r2SCAN+U+rVV10 run on CdMnGeO4 (#62), (100)-oriented surface finished: surface energy per unit area = 0.95 J/m2
r2SCAN run on Ca2(PO4)Cl (#57) finished: E_above_hull = 0.0 meV atom⁻¹, energy of cohesion = 5.64 eV per atom, ρ_calc = 3.01 g/cm3
r2SCAN+D3(BJ) run on InGaSSe (#8), biaxially strained by -2.25% in the (001) plane finished: distance from gallium to the furthest atom in its first coordination sphere = 2.593 angstrom, (001) out-of-plane strain = 5.784 %
r2SCAN run on SrO (#194) finished: calculated band gap = 3.03 eV [observed: SrO (Fm-3m): band gap = 5.7 eV]
r2SCAN run on MnGeO (#31) finished: magnetic moment = 0.00 μB/atom
r2SCAN run on SrTaRh2 (#123) finished: CIE 1976 lightness = 74, CIE 1976 a* coordinate = -1, yellowness (b*) = 0.00, chroma (C*ab) = 1
r2SCAN+rVV10 run on Cs3LiU2S6 (#12) finished: formation enthalpy = -1.70 eV per atom
r2SCAN+rVV10 run on AuSiTe (#12) finished: stiffness coefficient c44 = 1.6 GPa, stiffness coefficient c55 = 36.9 GPa, stiffness coefficient c66 = 23.4 GPa, stiffness coefficient c15 = 20.0 GPa, stiffness coefficient c25 = 4.5 GPa, stiffness coefficient c35 = -4.5 GPa
r2SCAN run on WNi3Zn2 (#123), (110)-oriented surface, 7.5 Å thick finished: surface energy per unit area = 2.32 J/m2
r2SCAN+U run on Y3VO5(OH)3 (P21/m), at 300 K finished: frequency ω at which the normalized cumulative κL of 100 nm grains reaches 50% = 71 cm⁻¹
r2SCAN run on AgGa8Al6 (#147) finished: σ_abs/V for a small spherical nanoparticle in water at λ = 400–700 nm = 5.6 μm²/μm³, σ_abs/V for a small spherical nanoparticle in water at λ = 700–1350 nm = 1.5 μm²/μm³
r2SCAN+rVV10 run on Be(NO3)2·4H2O (#122) finished: average volume per atom = 9.5 Å³ per atom [observed: volume = 10.08 Å³/atom (diffraction)]
N12 run on NbAs2 (#12), (100) biaxial strain, ε∥ = +3%, ε⊥ = 0 (remark: without LO-TO splitting) finished: highest-frequency Γ mode without LO–TO splitting = 278 cm⁻¹ [observed: unstrained NbAs2 (monoclinic, C2/m): highest zone-centre phonon = 300 cm⁻¹ (single crystal, 10 K, polarized Raman scattering)]
rev-vdW-DF2 run on Ca4GdO(BO3)3 (#8) finished: spin magnetic moment of Gd = 6.78 Bohr magnetons
r2SCAN + spin-orbit coupling run on CaB2Se6 (#64) finished: spin splitting ΔEVB = 0.00 meV, linear-in-k valence-band spin-splitting parameter = 0.00 eV Å, conduction-electron spin splitting = 0.00 meV, k-linear conduction-band spin-splitting coefficient = 0.00 eV Å
HSE06 run on t-HfO2 finished: magnetic moment = 0.00 μB/atom